DFT results

[r2SCAN] WTaO6 (No. 225): bulk modulus = 229 GPa
[r2SCAN] InCrCu2O4 (No. 12) (remark: not the ground state): bulk modulus = 155 GPa
[r²SCAN+rVV10] Cu2Hf3Ge3 (No. 63): bulk modulus = 154 GPa
[EAM (force field)] Cu12PtCo (No. 148) (remark: not the ground state): bulk modulus = 114 GPa
[r²SCAN+rVV10] AlAsO4 (No. 82): bulk modulus = 23 GPa; vs lab value: AlAsO4 (low-quartz type, P3121): bulk modulus = 36 GPa (single crystal, single-crystal X-ray diffraction in diamond-anvil cell)
[PBEsol] In3Sc2YN6 (No. 156): bulk modulus = 187 GPa
[r²SCAN+rVV10] BaGe2 (No. 62): bulk modulus = 34 GPa
[r2SCAN] Bi2CuZr6 (No. 189): bulk modulus = 110 GPa
[r²SCAN+rVV10] CuCs2Cl7 (No. 139): bulk modulus = 19 GPa
[PBE0] Na2MgC2O6 (No. 148): bulk modulus = 70 GPa; vs lab value: bulk modulus = 68.6 GPa (single crystal, synchrotron single-crystal XRD in a diamond-anvil cell)
[PET-OMat-S (machine-learned potential)] Mn4Ta2GeSi (No. 123): bulk modulus = 222 GPa
[PET-MAD-S 1.6 (machine-learned potential)] YLaIn4 (No. 216): bulk modulus = 62 GPa
[GFN1-xTB (tight binding)] Pt2SnWS8 (No. 12): bulk modulus = 31 GPa
[PET-MAD-S 1.6 (machine-learned potential)] InAlHg4Sr2Si2 (No. 5): bulk modulus = 51 GPa
[r2SCAN] AgYTe2 (No. 113): bulk modulus = 45 GPa
[PET-OMat-S (machine-learned potential)] PbZr2P (No. 194): bulk modulus = 93 GPa
[r2SCAN] InTi4S8 (R-3m): bulk modulus = 32 GPa
[r2SCAN] TaWC2 (R-3m): bulk modulus = 362 GPa
[r2SCAN] CdNaAs (No. 62): bulk modulus = 45 GPa
[r²SCAN+U] Fe2CoO4 (No. 74): bulk modulus = 193 GPa; vs lab value: Fe2CoO4 (Fd-3m): bulk modulus = 185.7 GPa (single crystal, from measured single-crystal elastic constants)
[r2SCAN] VO (R-3): bulk modulus = 181 GPa
[r2SCAN] SnNb5 (No. 65): bulk modulus = 170 GPa
[PET-OMat-S (machine-learned potential)] HfRh (P4/mmm): bulk modulus = 180 GPa
[r²SCAN+rVV10] K2SnO3 (Pnma): bulk modulus = 55 GPa